DFT results

Q: What does r²SCAN+U give for VO [Pmmn] (remark: without LO-TO splitting)?
A: The top optical phonon is 472 cm-1.

Task: estimate the r2SCAN result for YCu2O4 [I41/a].
Answer: electron mass (in the ab plane) 1.3 m_e and electron mass (along c) 0.94 m_e

Task: estimate the r²SCAN+rVV10 result for MgZnSe2 [P-4m2].
Answer: net moment 0.0 μB/atom

Task: estimate the HSE06 result for cubic CsFeO2.
Answer: sizes of the largest moments within atomic spheres (Fe) 3.69 μB
In experiments on CsFeO2 (Pbca), the ordered moment is 3.9 μB (for Fe, neutron powder diffraction).

Task: estimate the r²SCAN+rVV10 result for C6H3O2NCl2 [P-1].
Answer: distance to the next valence band 0.26 eV

Q: What does r²SCAN+U give for BaMnF5 [C2/c]?
A: The calculated least direct gap is 2.70 eV.

Q: What does r2SCAN give for Ba2SrBiO6 [R-3]?
A: The mean spins with what they induce (O) is 0.17 μB.

Task: estimate the r²SCAN+rVV10 with HSE06 band edges result for the orthorhombic SrV2O6(001)/tetragonal ZrO2(101) heterojunction, lattice match 2.
Answer: valence offset (film less substrate) -0.138 eV and conduction offset (film less substrate) -1.62 eV

Q: What does r²SCAN+rVV10 with HSE06 band edges give for V_{O} in C6H7BrO3 [P212121] (site 4a at 0.18 0.53 0.74, in equilibrium with the phases into which the crystal would decompose) (remark: Its formation energy is below zero at every Fermi level, so either the crystal takes up this defect in bulk, or a competing phase that would limit it isn't listed)?
A: The formation energy with Fermi level in mid gap is -1.23 eV.

Task: estimate the r²SCAN+rVV10 result for MgSiO2(TeO3) [P-1].
Answer: calculated least direct gap 4.26 eV

Task: estimate the r²SCAN+rVV10 result for C10H16F6N10O2Si [P-1].
Answer: mean electron mass 7.10 m_e

Task: estimate the SevenNet-l3i5 (machine-learned potential) result for BaCrNiAs2 [I-4m2] (at 4 GPa) (remark: without LO-TO splitting).
Answer: top optical phonon 233 cm-1

Q: What does r2SCAN give for LaTiTaIr2 [I-4m2] (remark: metallic, and in good metals electrons carry most of the heat)?
A: The bulk over shear modulus is 3.22, the longitudinal sound speed is 4.26 km/s, the transverse sound speed is 1.99 km/s, the mean sound speed is 2.24 km/s, the Debye temperature is 244 K and the minimum lattice thermal conductivity is 0.61 W/(m K).

Q: What does HSE06 give for Ag2BeSnSe4 [I-4]?
A: The calculated band gap is 1.4 eV.

Q: What does r2SCAN give for Ru4AlSi3 [I4/mmm]?
A: The nearest neighbours (Ru–Si) is 2.49 Å and the nearest neighbours (Ru–Al) is 2.55 Å.

Task: estimate the MACE-MPA-0 (machine-learned potential) result for Fe3Ir3Co8 [Cmmm] (-3% uniaxial strain along [010]).
Answer: energy relative to the unstrained cell 5.180 meV/atom and uniaxial stress, positive in tension -4.444 GPa

Task: estimate the HSE06 result for the Se_{S}–V_{S} center in molybdenite (MoS2) [P63/mmc].
Answer: binding energy (positive if they attract) (Fermi level at the valence band's top) 0.02 eV, binding energy (positive if they attract) (Fermi level at mid-gap) 0.02 eV and binding energy (positive if they attract) (between neutral defects) 0.02 eV

Q: What does r2SCAN give for ScAlN2 [Pmc21]?
A: The static permittivity is 12.

Q: What does r2SCAN give for La2Ru4Ge3P [P4mm]?
A: The states at the Fermi level per eV per atom of its element (La 5d) is 0.50, the states at the Fermi level per eV per atom of its element (La 4f) is 0.068, the states at the Fermi level per eV per atom of its element (Ru 4d) is 0.42, the states at the Fermi level per eV per atom of its element (Ge 4s) is 0.027, the states at the Fermi level per eV per atom of its element (Ge 4p) is 0.18 and the states at the Fermi level per eV per atom of its element (P 3p) is 0.14.

Task: estimate the PET-MAD-S 1.6 (machine-learned potential) result for Na3PSe4 [Pmn21].
Answer: volume 30 Å³/atom

Task: estimate the r2SCAN result for Sr3CaRhO6 [R-3c].
Answer: other spins edge below the valence band top 0.17 eV and other spins edge above the conduction band bottom 2.37 eV

Q: What does r2SCAN give for RhP2 [Pnnm]?
A: The interband ε2 (0.5 eV) is 0.84, the interband ε2 (0.75 eV) is 0.93, the interband ε2 (1 eV) is 2.4, the interband ε2 (1.25 eV) is 4.3, the interband ε2 (1.5 eV) is 6.8 and the interband ε2 (2 eV) is 12.

Q: What does r²SCAN+rVV10 give for tetragonal Sn(110)/cubic SrPd2(111)?
A: The work of separation is 2.15 J/m², the shortest distance across is 2.53 Å and the contact potential is 1.64 eV.

Task: estimate the r2SCAN result for RuB [P63/mmc].
Answer: bulk modulus 321 GPa
In the lab, RuB (P-6m2) shows a bulk modulus of 261 GPa (powder).